Compound & Symmetry & Case & observed & Method & Volume per atom [Å^3/atom] \\
\hline
BaCrH₃ & #221 & - & - & r²SCAN & 13.7 \\
Rh₃ScZn₄ & #63 & - & - & r²SCAN & 14.2 \\
O₈TiV₂W & #3 & 1 + 1 superlattice & - & GGA-PBEsol & 10.2 \\
Zr2SnO5 & P21/c & - & - & r²SCAN & 14.9 \\
AlBN₂ & #115 & - & - & GGA-PBEsol & 8.1 \\
Pt3Sb & Pm-3m & - & - & r²SCAN & 16.7 \\
triniobium aluminide & #71 & - & - & PET-OMat-S (machine-learned potential) & 17.9 \\
Se₄Tl₂W & #21 & - & - & vdW-DF-cx & 29.2 \\
CaNSr & #164 & - & - & r²SCAN & 26.8 \\
CuIO₂Sr₂ & #166 & - & - & r2SCAN+rVV10 & 23.6 \\
Ca₂O₆SnTi & #146 & - & - & r²SCAN & 12.8 \\
CdLa₂O₆Pt & #14 & - & - & r2SCAN+rVV10 & 13.6 \\
tungstic oxide & #183 & - & WO3 (P21/c): volume 13.22 Å³/atom (diffraction) & GGA-PBE & 15.6 \\
Li6NiCl8 & Fm-3m & - & - & r2SCAN+U & 17.7 \\
Sr2FeTiO6 & P4/mmm & - & - & r²SCAN & 11.6 \\
Cl₆FeIr & #162 & - & - & r2SCAN+U+rVV10 & 23.6 \\
BaS₅Sn₂ & #227 & - & BaS5Sn2 (Pccn): volume 25.21 Å³/atom (293 K, diffraction) & r2SCAN+rVV10 & 29.1 \\
Ge₂NdNi₂ & #139 & - & - & r²SCAN & 16.7 \\
AlF₉Pb₃ & #148 & - & - & r2SCAN+rVV10 & 14.5 \\
InLaSb₂ & #63 & - & - & r²SCAN & 31.6 \\
SrCaMg4Sb4 & C2/m & - & - & revTPSS & 29.4 \\
MnNiGaSb & P3m1 & - & - & r2SCAN+rVV10 & 17.2 \\
BaP₂PbSe₆ & #7 & - & - & r2SCAN+rVV10 & 27.5 \\
rock-salt ScN & Fm-3m & - & volume 10.94 Å³/atom (diffraction) & WC & 11.2 \\
NaPSSn & #24 & - & - & r2SCAN+rVV10 & 25.9 \\
cubic trilithium bismuthide & #225 & - & - & RPBE & 20.0 \\
AgBrCr₂Se₃ & #166 & - & - & GGA-PBE & 22.9 \\
F₆PbTh & #187 & - & - & HSE & 14.4 \\
γ-cuprous bromide & - & - & volume 23.09 Å³/atom (diffraction) & GGA-PBEsol & 21.7 \\
BGeRu₂Sr & #22 & - & - & GGA-PBE & 18.3 \\
MoNaOS & #160 & +1% biaxial strain in the (0001) plane & - & r²SCAN & 13.8 \\
Ba₃GeHN₃ & #187 & - & - & HSE & 19.2 \\